First-principles data

Cs3Sb2Br9 in P-3m1, No. 164 / r2SCAN+rVV10 and r2SCAN / strongest infrared line 126 cm-1 / strongest infrared line's intensity 859 km/mol / total infrared intensity 2394 km/mol / highest polar longitudinal frequency 206 cm-1
Rb2NaWF6 in Fm-3m / r2SCAN+U / energy above hull 0.0 meV/atom / density 5.08 g/cm³
B19 WIr, +1.5% biaxial strain parallel to (100) / r2SCAN / volume 15 Å³ per atom [experimental value: unstrained WIr (Pmma): volume = 14.78 Å³/atom (diffraction)]
N segregated on the Si site at the C49-TiSi2(021)/Si(110) contact interface, 0.6 x 10^14 cm^-2 / r2SCAN (remark: another sort of site lies lower; an idealized interface; this method failed its lab check) / shift of the electron barrier (doped less clean) -0.07 eV
LaMgInSe3 in Cmcm, No. 63 / r2SCAN+rVV10 (remark: elastically unstable) / density 4.83 g/cm³
Hf2Os5Al3 in R-3m, No. 166, treated as non-magnetic / r2SCAN / density 15.34 g/cm³ / cohesive energy 6.95 eV/atom / states at Fermi level 0.573 per eV per atom
GdGa6 in P4/nbm / r2SCAN / percent change of axes for 1 percent of volume (a) 0.40 / percent change of axes for 1 percent of volume (c) 0.20
ordered Ba0.5Sr0.5AgBi (120) surface in Pnnm, No. 58 / r2SCAN+rVV10 / surface ionization energy 2.9 eV